DFT results

Crystal	Space group	System	Theory	Remark	Result	measured
Ba4Pd3Cu	Pmm2	-	r2SCAN	-	stiffness matrix element C$_{11}$ 52.5 GPa; stiffness matrix element C$_{12}$ 23.0 GPa; stiffness matrix element C$_{13}$ 20.9 GPa; stiffness matrix element C$_{22}$ 48.0 GPa; stiffness matrix element C$_{23}$ 21.9 GPa; stiffness matrix element C$_{33}$ 34.6 GPa	-
triclinic PtGeSe$_2$Te$_2$	P$\bar{1}$	-	r2SCAN+rVV10	doubtful: it relaxed to a cell whose proportions differ from the given one's by over 8%	cell volume per atom 25 A^3/atom	-
SnP3	R-3m	-	r2SCAN	-	average phonon frequency of the Sn atoms 107 cm^-1; average phonon frequency of the P atoms 269 cm^-1	-
1T-hafnium disulphide	P$\bar{3}$m1	at 4 GPa	r2SCAN+D3(BJ)	-	a 3.565 angstrom; c-axis lattice parameter 5.545 angstrom; density 6.599 g/cm^3; mean distance to the closest neighbouring atom 2.513 angstrom; minimum distance from S to its nearest neighbors 2.513 angstrom; longest S bond length in the first coordination shell 2.513 angstrom	HfS2 (1T layered, P-3m1) at ambient pressure: a = 3.63, c = 5.86 Å; HfS2 (P-3m1) at ambient pressure: density = 6.03 g/cm³
monoclinic potassium copper indium selenide (K$_3$CuIn$_4$Se$_8$)	P2$_1$	-	r2SCAN+rVV10, an upper bound	-	polar well depth 11.7 meV per atom; energy barrier for polarization reversal 11.7 meV per atom	-
Gd3OsO7	Amm2	-	r2SCAN	-	c-axis hole effective mass 1.4 m_0; m$_h$* along b 31 m_0	-
tetragonal cesium rubidium mercury hydride (CsRb$_2$HgH$_5$)	I4/mcm	-	HSE06	-	calculated band gap E$_g$ 3.8 eV	-
monoclinic titanium vanadium carbide (TiV$_5$C$_4$)	C2/m	-	r2SCAN	-	stiffness matrix element C$_{11}$ 435 GPa; stiffness matrix element C$_{12}$ 122 GPa; stiffness matrix element C$_{13}$ 148 GPa; stiffness matrix element C$_{22}$ 454 GPa; stiffness matrix element C$_{23}$ 139 GPa; stiffness matrix element C$_{33}$ 386 GPa	-
triclinic SrFe$_2$(P$_2$O$_7$)$_2$	P$\bar{1}$	(112) slab, O termination above half a plane of O and O	r2SCAN+U	-	O surface-atom displacement along the outward normal, referenced to the slab center 0.48 angstrom	-
trigonal barium aluminum vanadium oxide (BaAlV$_2$O$_8$)	P$\bar{3}$m1	-	r2SCAN	-	μ_V -0.06 μ_B	-
MgCdTe4	R-3	temperature: 900, doping: 19	r2SCAN's bands with HSE06's correction to the gap (with spin-orbit coupling)	-	calculated band gap with SOC (negative for band overlap) 1.35 eV	-
Au(111)/SrH$_2$(100)	-	-	r2SCAN+rVV10 with HSE06 band edges	this method failed a lab check: a barrier's change between two metals on one substrate	n-SBH 1.99 eV; p-SBH 2.22 eV	-